Calculated properties

Calculations on Sr₂AuIn₂ (space group No. 38) with r²SCAN yield a wavelength of the dip in reflectivity of 500 nm and a dip reflectance of 40 %.
With r²SCAN+rVV10, we obtain for a random alloy of Hg0.5Mn0.5Se (space group F-43m) an average nearest-neighbor distance d(Hg–Se) of 2.66 angstrom and an average nearest-neighbor distance d(Mn–Se) of 2.52 angstrom.
Calculations on Ba₈Pd₂Pt₃ (space group No. 12) with r²SCAN yield an EFG tensor eigenvalue V_zz for Pd of 1.86 ×10²¹ V/m², a (V_xx − V_yy)/V_zz at the Pd site of 0.77, a Pd NQCC (absolute value) of 29.8 MHz and a highest NQR transition frequency for Pd of 8.18 MHz.
With HSE06, we obtain for PbSeS (space group P21212) (2 + 2 superlattice) a calculated band gap of 1.1 eV.
Calculations on PuBr2Cl2 (space group Cmmm) with r²SCAN+rVV10 yield a convex hull distance ΔE_hull of 64 meV atom⁻¹, a cohesive energy of the solid of 3.66 eV per atom, a crystallographic density D_x of 5.03 g/cm³ and a formation energy per atom including spin-orbit coupling of -1.827 eV per atom.
Experimentally, K4Ge(P2S6)2 (C2/c) has a volume of 25.91 Å³/atom (293 K, diffraction). Calculations on K₄Ge(P₂S₆)₂ (space group No. 15) with optB88-vdW yield a mean atomic volume of 26 Å³ per atom.
With r²SCAN, we obtain for MgRh3In3 (space group R-3m) a calculated band gap of 0.0 eV.
With r²SCAN+U, we obtain for Sr₂VF₆ (space group No. 14) a ΔE to next VB (same spin) of 0.00 eV.
Calculations on Sc5TiZn4 (space group P4/mmm) with r²SCAN yield a mean atomic volume of 19 Å³ per atom.
Calculations on Ca₂CoAgN (space group No. 123) with r²SCAN yield a magnetic moment per atom of 0.0 Bohr magnetons per atom.
Calculations on the 121Sb Mössbauer spectrum of Cs4Ag2BiSb (space group Amm2) with r²SCAN+rVV10 yield an isomer shift at Sb nuclei (InSb standard) of 0.93 mm/s, a signed quadrupole coupling constant (QCC) of Sb of 4.66 mm/s, an EFG tensor eigenvalue V_zz for Sb of -10.6 ×10²¹ V/m² and a (V_xx − V_yy)/V_zz at the Sb site of 0.88.
With r²SCAN, we obtain for AgGa(SeO₄)₂ (space group No. 12) an Ag-projected mean phonon frequency of 71 1/cm, a Ga-projected mean phonon frequency of 220 1/cm, a Se-projected mean phonon frequency of 338 1/cm and an O-projected mean phonon frequency of 452 1/cm.
When unstrained SiC (R3m) is measured, the volume is 10.35 Å³/atom (diffraction). Calculations on silicon carbide (space group No. 187) (-0.5% strain applied along the [11-20] axis) with vdW-DF3-opt1 yield a mean atomic volume of 14 Å³ per atom.
Calculations on C on N's site in Ca2NF (space group Fd-3m) with r²SCAN with HSE06 band edges (remark: further charges may be stable) yield a ZPL position for hole capture by a center of charge -1 of 2.10 eV, a relaxation energy E_rel (hole capture, initial charge -1) of 0.84 eV, an average vibrational quantum for hole capture by a center of charge -1 of 40 meV, a lower-bound Huang-Rhys factor for capture of a hole by the defect with charge -1 of 21.2, a classical NMP hole-capture barrier (initial charge state -1) of 0.47 eV and an emission peak energy for radiative hole capture in charge state -1 of 1.26 eV.
With r²SCAN+rVV10 with HSE06 band edges, we obtain for Al on Mg's site in MgCdTe2 (space group Pmn21) (in the growth that favours it most) a defect formation energy with E_F halfway between the VBM and CBM of 0.11 eV.
Calculations on RuPd5Pt3 (space group Imm2) with r²SCAN (remark: doubtful) yield an average DOS within approximately ±0.4 eV of the Fermi level of 1.556 states/eV per atom, a highest spin moment of any atom of 0.001 μ_B, a ΔH_mix relative to RuPt₈ (I4/mmm) and RuPd₈ (I4/mmm) of 11.88 meV atom⁻¹ and a spin polarisation near the Fermi level of -9.61 %.
Experiment gives SnO2 (rutile, P42/mnm) an electron mass of 0.24 m_e. With SG4, we obtain for tin dioxide (space group No. 14) an electron band mass of 0.21 mₑ.
Calculations on Mn₃Fe₂Si₃ (space group No. 193) with r²SCAN yield a magnetic moment per atom of 1.6 Bohr magnetons per atom.
Calculations on a ZrSi₂ contact to InAs(110) with r²SCAN with HSE06 band edges (remark: this method failed a lab check: a barrier's change between two contacts on one III–V crystal; this method failed a lab check: a barrier's change between two nitrides or other such compounds on Si or Ge) yield an E_c − E_F at the interface of -0.21 eV and an E_F − E_v at the interface of 0.46 eV.
Calculations on TiGeMoS4 (space group P3) with r²SCAN+rVV10 yield a crystallographic density D_x of 4.37 g/cm³, a formation energy ΔE_cp relative to the most competing phases of 97 meV atom⁻¹, a cohesive energy of the solid of 4.87 eV per atom and a DOS at E_F of 0.24 per eV per atom.
Calculations on Ni₂AuSn₄ (space group No. 166) with r²SCAN yield a total e–ph coupling constant of 0.28, a proportion of the total e-ph coupling strength λ carried by the three lowest-lying branches of 23 %, a T_c of 0.00 K, an anisotropic superconducting transition temperature of 0.00 K, a Sommerfeld constant γ including the electron-phonon factor (1 + λ) of 7.6 mJ/(K² mol of formula units) and a DOS at E_F summed over both spin channels of 0.36 per eV per atom.
Calculations on CeYAg₄In₂ (space group No. 123) with SOGGA11 yield a spin polarisation near the Fermi level of 63.00 %.
With r²SCAN+rVV10, we obtain for Pt₇Ni₂ (space group No. 162) (at a pressure of 2.5 GPa) an average DOS within approximately ±0.2 eV of the Fermi level of 0.874 states/eV per atom, a spin polarisation near the Fermi level of -28.59 % and a highest spin moment of any atom of 1.206 μ_B.
Calculations on RbFe(SeO4)2 (space group P321) with r²SCAN+U (remark: has imaginary modes) yield a largest imaginary phonon frequency of -64 1/cm and a highest phonon frequency ω_max of 970 1/cm.
Calculations on NiRhIr6 (space group P4/mmm) with r²SCAN yield a Drude plasma frequency of 5.76 eV, a square root of the mean-square Fermi velocity of 4.55 ×10⁵ m/s, a λ × ρ_0 of 7.26 ×10⁻¹⁶ Ω m², a plasma frequency along the direction where it is lowest of 4.72 eV, a maximum plasma frequency of 6.22 eV and a product of resistivity and electron mean free path along the most favourable axis of 6.30 ×10⁻¹⁶ Ω m².
With r²SCAN, we obtain for Y₃Sc₄Pd₄ (space group No. 71) an optical reflectivity R at 450 nm of 38 %, an optical reflectivity R at 550 nm of 50 %, an optical reflectivity R at 633 nm of 53 % and an optical reflectivity R at 650 nm of 54 %.
Calculations on CaYbH₂Cl₂ (space group No. 99) (evaluated at temperature T = 600 K) with r²SCAN yield a median MFP of heat-carrying phonons of 5.6 nm, a v_median of heat-carrying phonons of 2.1 km/s and a median phonon scattering time for heat-carrying modes of 2.7 ps.
With r²SCAN, we obtain for Sc₂TaFe (space group No. 99) an EFG tensor eigenvalue V_zz for Ta of 17.8 ×10²¹ V/m², a (V_xx − V_yy)/V_zz at the Ta site of 0.00, a Ta NQCC (absolute value) of 1361 MHz, a highest NQR transition frequency for Ta of 292 MHz, an EFG tensor eigenvalue V_zz for Fe of -0.79 ×10²¹ V/m² and a (V_xx − V_yy)/V_zz at the Fe site of 0.00.
Calculations on LaZrNi2Ge2 (space group P-3m1) with MACE-MPA-0 (machine-learned potential) yield a mean atomic volume of 19 Å³ per atom.
With PBEsol+DMFT, we obtain for Fe incorporated on the Rh sublattice (FeRh) (site 4 of 5) in Ru₇Rh₅ (space group No. 156) (doped with 20% iron) a max. long-lived d moment (PM state) of 1.855 μ_B and a largest equal-time local magnetic moment of any d shell of 2.502 μ_B.
Calculations on CrSnRuO₆ (space group No. 102) (evaluated at temperature T = 300 K) with r²SCAN+U yield a cubic anharmonic force as a percentage of the harmonic force at classical thermal displacements of 15, a percent 4-phonon contribution to τ⁻¹ of heat-carrying phonons of 2 and a percentage of lattice thermal conductivity from wave-like tunnelling of 1.
With r²SCAN+rVV10, we obtain for Sc₃SbTe₂ (space group No. 71) an interband part of Im ε(ω) at a photon energy of 0.5 eV of 14, an interband part of Im ε(ω) at a photon energy of 0.75 eV of 4.5, an interband part of Im ε(ω) at a photon energy of 1 eV of 3.2, an interband part of Im ε(ω) at a photon energy of 1.25 eV of 4.0, an interband part of Im ε(ω) at a photon energy of 1.5 eV of 5.1 and an interband part of Im ε(ω) at a photon energy of 2 eV of 6.3.